Computed values

Within r2SCAN meta-GGA, NpRbCs2O5 (space group No. 71) is found to have an electrons per atom (filled shells, Cs 5p) of 5.9, a band centre from the valence band top (filled shells, Cs 5p) of -7.62 eV, an electrons per atom (filled shells, Rb 4p) of 6.0, a band centre from the valence band top (filled shells, Rb 4p) of -9.89 eV, an electrons per atom (filled shells, Np 6d) of 1.8 and a band centre from the valence band top (filled shells, Np 6d) of -3.11 eV. Within r2SCAN+rVV10, Nb3SBr6Cl (space group P3m1) is found to have an electron mass (in the ab plane) of 7.3 m_e and an electron mass (along c) of 1.4 m_e. TiCu3 (space group I4/mmm) (on the lattice of TiAl3) was studied in r2SCAN meta-GGA, where its mean distance to the nearest neighbour equals 2.703 Å and its mean distance from the Cu site to its 12 nearest neighbours equals 2.815 Å. AlAgZr (space group No. 187) (-1.5% [0001] uniaxial strain) was studied in r2SCAN meta-GGA, where its lattice constant a equals 4.524 Å, its lattice constant c equals 3.138 Å, its density equals 6.750 g/cm³, its mean distance to the nearest neighbour equals 2.757 Å, its shortest distance from Ag to its first shell of neighbours equals 2.612 Å and its longest distance from Ag to its first shell of neighbours equals 2.612 Å. Ta2SnSrO7 (space group No. 119) was studied in r2SCAN + SOC (remark: The undoped crystal's own electrons and holes change the coefficient by 10 μV/K or more up to 10¹⁸ per cm³ at 600 K and up to 10¹⁹ at 900 K, and the second set's often at heavier doping and lower temperature too. Those values, of which some even have their sign reversed, hang on the gap, and on giving electrons and holes the same relaxation time. r2SCAN usually makes a gap too narrow. HSE06 gives these bands a gap of 1.33 eV), where its undoped conductivity over relaxation time (600 K) equals 0.0068 ×10¹⁸ per Ω m s and its undoped conductivity over relaxation time (900 K) equals 0.11 ×10¹⁸ per Ω m s. In2AlTeSe2 (space group Cm) (-3% biaxial strain in the (001) plane, other dimensions held) was studied in HSE06+D3, where its computed band gap equals 1.9 eV. Within r2SCAN+rVV10, Zn2LiKBr6 (space group No. 15) is found to have an energy above hull of 52 meV/atom, a cohesive energy of 2.79 eV/atom and a density of 3.56 g/cm³. Within HSE06 hybrid DFT, IrAsP (space group No. 14) is found to have an electronic permittivity of 15.1, a refractive index of 3.89, a birefringence of 0.159, a reflectance below the gap of 0.349 and an electronic polarisability of 9.72 Å³ per formula unit. Within r2SCAN meta-GGA, PbIn2SrCl6 (space group No. 146) is found to have a lowest optical phonon at the zone centre (negative if imaginary) of 33.58 cm⁻¹, a mean electronic relative permittivity of 3.433, a long-wavelength refractive index (mean over directions) of 1.853 and a birefringence (extraordinary less ordinary index) of -0.025. As measured, NbAs (I41md) has a volume of 17.39 Å³/atom (diffraction). Within vdW-DF-cx, NbAs (niobium monoarsenide) (space group No. 187) is found to have a volume of 18 Å³/atom. Au2La4O (space group No. 64) was studied in r2SCAN meta-GGA, where its energy of formation equals -1.4 eV/atom. Electron carriers in chalcopyrite-type zinc tin diphosphide was studied in HSE06 + SOC, where its highest power factor over relaxation time (300 K) equals 24 ×10¹⁰ W/(m K² s), its highest power factor over relaxation time (600 K) equals 76 ×10¹⁰ W/(m K² s) and its highest power factor over relaxation time (900 K) equals 130 ×10¹⁰ W/(m K² s).